Simulation summary

P2Te3 [R-3m] was studied in r2SCAN+D4, where its crystal elongation from the Wulff construction equals 1, its flatness of the equilibrium crystal shape equals 1.23, its weighted surface energy γ̄ (Wulff shape) equals 0.15 J/m² and its nanoparticle formation energy (size 5 nm) equals 0.229 eV atom⁻¹. SnGe2 [Pnnm] was studied in HSE12s, where its cell volume per atom equals 23.3 Å³ per atom. MnGa2Cl8 [Pc] was studied in r2SCAN+U+rVV10, where its monolayer total magnetic moment equals 5 μB per formula unit, its layer height h from lowest to highest nucleus equals 8.14 Å, its d_interlayer (bulk) equals 6.38 Å and its closest interlayer contact distance equals 3.60 Å. Within r²SCAN, Ba2CeO4 [Pbam] is found to have a cell volume per atom of 18.6 Å³ per atom. BaPb3O4 [P-62c] was studied in WC, where its hole effective mass (harmonic mean over directions) equals 0.854 m_0. Within HSE06, GaAtBr [P1] is found to have a calculated bandgap energy of 2.37 eV. La3AgN [Cmcm] was studied in r2SCAN+rVV10, where its plasma frequency equals 2.73 eV, its root mean square (RMS) electron velocity on the Fermi surface equals 2.87 ×10⁵ m/s, its ρ0 × λ equals 20.1 ×10⁻¹⁶ Ω m², its min. plasma freq. equals 2.28 eV, its maximum plasma frequency equals 2.97 eV and its resistivity–mean free path product along the best axis equals 17.5 ×10⁻¹⁶ Ω m². Within r²SCAN, BaPb3Ti4O12 [Pmm2] is found to have an average partial charge on barium by Bader partitioning of 1.58 e, an average partial charge on lead by Bader partitioning of 1.43 e, an average partial charge on titanium by Bader partitioning of 2.29 e and an average partial charge on oxygen by Bader partitioning of -1.25 e. O on As's site in BeCdSn2As4 [I-4] was studied in r2SCAN+rVV10 with HSE06 band edges, where its (+/0) defect level above the top of the valence band equals 0.00 eV, its (+/0) defect level below the bottom of the conduction band equals 0.83 eV, its (0/−) defect level above the top of the valence band equals 0.20 eV and its (0/−) defect level below the bottom of the conduction band equals 0.64 eV. Ba3Pd8Ag [R3m] was studied in r²SCAN, where its mean Bader basin volume V_Bader of Ba equals 22.6 Å3, its mean Bader basin volume V_Bader of Pd equals 19.8 Å3 and its mean Bader basin volume V_Bader of Ag equals 20.4 Å3. Within r2SCAN+rVV10, SrPuH2Cl8 [C2/m] is found to have a conduction-band density-of-states effective mass of 18 m_0, an effective density of states at the conduction band edge at room temperature of 1.9e+21 cm^-3, an energy offset of the next same-spin conduction band of 0.35 eV, an energy distance to the bottom of the conduction band of opposite spin of 1.00 eV, a hole mass of 8.3 m_0 and a hole DOS mass mdh of 4.3 m_0. Within r²SCAN, Cu2HgSiSe4 [I-42m] (at 300 K) is found to have a force from third-order IFCs as % of that from second-order IFCs at classical thermal displacements of 22, a percentage contribution of four-phonon processes to the scattering of heat-carrying phonons of 26 and a coherences' conductivity κC as a percentage of total lattice thermal conductivity of 7. CuSiF6·4H2O [P21/c] was studied in r2SCAN+U+rVV10, where its Cu-site Vzz equals -19.8 ×10²¹ V/m², its η of the EFG at Cu equals 0.03, its abs(CQ) for Cu equals 105 MHz, its highest ν_NQR(Cu) equals 52.7 MHz, its Si-site Vzz equals -1.42 ×10²¹ V/m² and its η of the EFG at Si equals 0.36. Within r²SCAN, Sr3In2(PO4)4 [P21/c] is found to have a B0 of 45 GPa. BaCuAl [P213] was studied in r²SCAN, where its reflectivity for light of wavelength 450 nm equals 52 %, its reflectivity for light of wavelength 550 nm equals 60 %, its reflectivity for light of wavelength 633 nm equals 60 % and its reflectivity for light of wavelength 650 nm equals 61 %. amorphous 39.1La2O3–43.8HfO2–17.2Nb2O5 (mol%) was studied in r2SCAN+rVV10 (remark: a learned potential made the glass; this method failed its lab check; its conductivities tend to be low), where its AF thermal conductivity at 100 K equals 0.386 W/(m K), its AF thermal conductivity at 150 K equals 0.513 W/(m K), its AF thermal conductivity at 200 K equals 0.605 W/(m K), its AF thermal conductivity at 250 K equals 0.670 W/(m K), its AF thermal conductivity at 400 K equals 0.772 W/(m K) and its AF thermal conductivity at 500 K equals 0.803 W/(m K). Tl3Ce2PuS6 [C2/m] was studied in r2SCAN+rVV10, where its E above hull equals 0.0 meV atom⁻¹, its cohesive energy equals 4.78 eV atom⁻¹ and its ρ equals 6.64 g cm⁻³. Within r²SCAN, Ag2In2SiS6 [Cc] is found to have a static relative permittivity of 9.9. Within r²SCAN, Pd12AlBi3 [P4/mmm] is found to have an electronic DOS at the Fermi energy of 0.49 per eV per atom. A random alloy of Ba0.75Sr2.25GeO [Pnma] was studied in r2SCAN+rVV10, where its E_mix equals 15.7 meV atom⁻¹, its solid-solution interaction parameter W equals 0.139 eV per shared site, its ρ equals 4.83 g cm⁻³ and its volume expansion relative to Vegard's rule equals 0.3 %. Interstitial Al in AlN [Fm-3m] was studied in r2SCAN with HSE06 band edges (remark: further charges may be stable), where its number of unpaired electrons in the +3 charge state equals 0.00, its number of unpaired electrons in the +2 charge state equals 1, its number of unpaired electrons in the +1 charge state equals 0.00 and its number of unpaired electrons in the -1 charge state equals 0.00. Within r²SCAN, a (10-10)-oriented CdZn2Se3 surface [P31m] (film 18.4 angstroms in thickness) is found to have a CBM depth below vacuum of 4.02 eV. HfMn2B2 [I4/mmm] was studied in r²SCAN, where its second-order elastic constant C11 equals 300 GPa, its second-order elastic constant C12 equals 108 GPa, its second-order elastic constant C13 equals 103 GPa, its second-order elastic constant C33 equals 430 GPa, its second-order elastic constant C44 equals 163 GPa and its second-order elastic constant C66 equals 149 GPa. SrPd2Ga3 [Cmcm] was studied in r²SCAN, where its modulus of rigidity equals 25.0 GPa, its Young modulus equals 68.4 GPa, its negative ratio of transverse to axial strain equals 0.37, its ρ equals 7.35 g cm⁻³, its bulk modulus B equals 83.4 GPa and its universal anisotropy factor AU equals 2.2. YAgSSe [Cmm2] was studied in PBEsol (remark: doubtful), where its mean clamped-ion dielectric constant equals 9.067 and its long-wavelength refractive index n∞ averaged over polarisation directions equals 3.011. In the lab, NaCrSi2O6 (C2/c) shows an ordered moment of 2.3 μB (for Cr). Within revTPSS, NaCrSi2O6 [C2/c] is found to have a spin moment of chromium of 2.35 μ_B. Within r²SCAN, HfRh5Ga4 [P4/mmm] is found to have a formation energy of -0.78 eV atom⁻¹. Within r2SCAN+U shifted to the HSE06 gap, Ag2MnF5 [C2/c] is found to have a RI (long-wavelength limit) of 1.70, an ε_inf of 2.88, a n at 589 nm of 1.73, a long-wavelength birefringence of 0.109, a 589 nm birefringence of 0.118 and an Abbe number (νd) of 24. Within r2SCAN+rVV10, Sr3InP3 [Cmce] is found to have an average electron effective mass of 0.56 m_0. Within r²SCAN, Sr2FeScAsO3 [P4/nmm] is found to have a cell volume per atom of 16.4 Å³ per atom. YMnFeGe2 [I-4m2] (+1.5% biaxial strain in the (001) plane, other dimensions held) was studied in PBEsol, where its magnetic moment per atom equals 0.57 μB/atom. Within r²SCAN, La12Pd5In [Immm] is found to have a plasma frequency of 2.00 eV, a root mean square (RMS) electron velocity on the Fermi surface of 2.33 ×10⁵ m/s, a ρ0 × λ of 30.7 ×10⁻¹⁶ Ω m², a min. plasma freq. of 1.89 eV, a maximum plasma frequency of 2.14 eV and a resistivity–mean free path product along the best axis of 27.2 ×10⁻¹⁶ Ω m².